KTlO [C2/m, monoclinic], uniaxial ε_[100] = +1.6%, ε⊥ = 0 by N12 → computed smallest direct gap 1.720 eV
α-stannous sulfide by GW (G0W0@r2SCAN) → computed smallest direct gap 1.824 eV; vs lab value: smallest direct gap 1.3 eV (alpha-SnS, orthorhombic Pnma, single crystal, 300 K, spectroscopic ellipsometry)
Ba2HgAsBi (100) [Cmc2_1, orthorhombic], 4.8 Å thick film by r2SCAN meta-GGA → computed smallest direct gap 0.880 eV
Zr5SSe9 [P3m1] by HSE06+D3 → computed smallest direct gap 1.684 eV
Cd5PbS3Se3 [P3m1, trigonal] by WC → computed smallest direct gap 0.816 eV
Cu2TeF6 [P-31m] by TASK → computed smallest direct gap 1.594 eV
ordered Sc0.4In0.6N [Imm2, orthorhombic] by MS-B86bl → computed smallest direct gap 1.085 eV
BaNb2O6 (barium metaniobate) [Pmma, orthorhombic], -0.8% isotropic strain within the (010) plane by TPSSh → computed smallest direct gap 3.385 eV; vs lab value: unstrained BaNb2O6 (C2221): band gap 3.77 eV (powder, diffuse reflectance)
Bi2GeTe4 [I-4m2] by HSE06 hybrid DFT → computed smallest direct gap 0.206 eV; vs lab value: Bi2GeTe4 (R-3m): band gap 0.2 eV (0 K)
YBS3 [C2/m] by HSE06 hybrid DFT → computed smallest direct gap 2.661 eV
W3MoSe8 [P-6m2] by r2SCAN+SOC → computed smallest direct gap 1.115 eV
C5H12O4 [I-4, tetragonal] by HSE06+D3 → computed smallest direct gap 6.958 eV, hole mass (harmonic mean over directions) 3.005 m_e
CH3Cl3Sn [Pnma], +2.4% shear strain between [001] and [010] by rVV10 → computed smallest direct gap 3.248 eV
Cs2Al2As2S [C2/m, monoclinic], under an applied pressure of 6 GPa by B3LYP → computed smallest direct gap 3.056 eV
C6H16I2N2Pd [C2/c, monoclinic] by M05 → computed smallest direct gap 3.532 eV
ScSbO4 [P2_1/c, monoclinic] by HSE06 hybrid DFT → computed smallest direct gap 4.086 eV, hole mass (harmonic mean over directions) 1.761 m_e
Xe (xenon) [Fm-3m, cubic] by HISS → computed smallest direct gap 7.858 eV, hole mass (harmonic mean over directions) 1.979 m_e; vs lab value: Xe (solid, Fm-3m): band gap 9.28 eV (exciton absorption spectrum)
NaCuBi2O2S2 [P-4m2, tetragonal] by HSE06+D3(BJ) → computed smallest direct gap 1.880 eV
Sr2HfO4 [Pbam], +1.5% biaxial strain in the (001) plane by vdW-DF3-opt1 → computed smallest direct gap 3.457 eV
ordered Hf0.8Zr0.2S2 [P-3m1, trigonal] by HSE06 hybrid DFT → computed smallest direct gap 2.437 eV
double perovskite Sr2AlTaO6 [Fm-3m] by HSE06 hybrid DFT → computed smallest direct gap 5.210 eV, energy relative to the P4/mmm (form 1) structure -49.51 meV/atom
ordered Sr0.5Ca0.5Se2 [P4/nbm, tetragonal], at the lattice parameters of SrCaTe4 by HSE12s → computed smallest direct gap 2.180 eV, median energy of the optical transitions 5.706 eV
GeF4 (tetrafluorogermane) [I-43m, cubic] by DD-RSH-CAM → computed smallest direct gap 14.07 eV
ordered Hf0.2Ti0.8S2 [C2/m, monoclinic], +1.6% isotropic strain within the (001) plane by HSE06 hybrid DFT → computed smallest direct gap 1.012 eV